First-principles data

## Na2SnGeO5 in P4/nmm, No. 129
r²SCAN results
theoretical least direct gap: 2.67 eV
theoretical band gap with spin-orbit coupling: 2.65 eV

## Na2PbPaCl8 in P2/m, No. 10
r2SCAN+rVV10 results
theoretical least direct gap: 1.31 eV
theoretical band gap with spin-orbit coupling: 1.06 eV

## Ac2SeS2 in P-3m1, No. 164
HSE results
theoretical least direct gap: 3.64 eV
theoretical band gap with spin-orbit coupling: 3.21 eV
theoretical least direct gap with spin-orbit coupling: 3.47 eV

## Sm2MnRhO6 in P21/c, No. 14
HSE results
remark: 4f levels left out
theoretical least direct gap: 2.08 eV

## KSeCN in P21/c, No. 14
r2SCAN+rVV10 results
theoretical least direct gap: 4.35 eV

## C15H12Br2N2 in P-1, No. 2
HSE results
theoretical least direct gap: 4.09 eV
theoretical band gap with spin-orbit coupling: 4.00 eV

## MnGaSi in I4mm, No. 107
HSE results
theoretical least direct gap: 2.11 eV
theoretical band gap with spin-orbit coupling: 1.86 eV

## Hf3(CN2)F10 in C2/m
r2SCANh results
theoretical least direct gap: 4.78 eV
theoretical band gap with spin-orbit coupling: 4.75 eV
density: 4.61 g/cm³
energy above competing phases: 51 meV/atom

## RaSi4O9 in P-6c2, No. 188
HSE results
theoretical least direct gap: 6.21 eV
theoretical band gap with spin-orbit coupling: 6.07 eV
theoretical least direct gap with spin-orbit coupling: 6.21 eV

## C16H18N4Na2O12V2 in P-1
r2SCAN+rVV10 results
theoretical least direct gap: 1.75 eV

## W5Te2Se2S6 in P-6, No. 174
HSE06+D3 results
theoretical least direct gap: 1.05 eV
theoretical band gap with spin-orbit coupling: 0.84 eV
density: 8.86 g/cm³
energy above competing phases: 29 meV/atom

## C11H11ClN5O7Re in P-1, No. 2
r2SCAN+rVV10 results
theoretical least direct gap: 3.88 eV
theoretical band gap with spin-orbit coupling: 3.78 eV

## Ni3O4 in C2/m, No. 12
HSE results
theoretical least direct gap: 1.76 eV

## CsYCdSe3 in Cmcm, No. 63
BLYP results
theoretical least direct gap: 1.97 eV
expt.: optical gap = 2.54 eV (for light along the 11.1 Å axis, at an unstated temperature, by optical absorption, on a single crystal)

## KMgP in P63/mmc, No. 194
HSE results
theoretical least direct gap: 1.79 eV

## C22H10N8PtS8 in P-1, No. 2
HSE results
theoretical least direct gap: 0.87 eV
theoretical band gap with spin-orbit coupling: 0.86 eV
theoretical least direct gap with spin-orbit coupling: 0.86 eV

## Cs2(SeH)I in P21/m, No. 11
r2SCAN+rVV10 results
theoretical least direct gap: 3.47 eV
theoretical band gap with spin-orbit coupling: 3.38 eV

## KNaOsO4 in I-4, No. 82
HSE results
theoretical least direct gap: 2.78 eV
theoretical band gap with spin-orbit coupling: 2.54 eV
theoretical least direct gap with spin-orbit coupling: 2.71 eV

## DyCuS2 in Pnma, No. 62
r²SCAN results
remark: 4f levels left out
theoretical least direct gap: 1.93 eV

## CuInPuS3 in Cmcm, No. 63
HSE results
theoretical least direct gap: 1.20 eV

## TlBa3IrO6 in R-3c, No. 167
HSE results
theoretical least direct gap: 1.31 eV
theoretical band gap with spin-orbit coupling: 1.17 eV
theoretical least direct gap with spin-orbit coupling: 1.22 eV

## Rb2ScSi4O10F in P21/m, No. 11
HSE results
theoretical least direct gap: 6.89 eV
theoretical band gap with spin-orbit coupling: 6.86 eV

## Li6Ho(BO3)3 in P21/c
HSE results
remark: 4f levels left out
theoretical least direct gap: 6.59 eV

## CsCu2AtCl2 in P21/m, No. 11
HSE results
theoretical least direct gap: 3.03 eV
theoretical band gap with spin-orbit coupling: 2.65 eV
theoretical least direct gap with spin-orbit coupling: 2.65 eV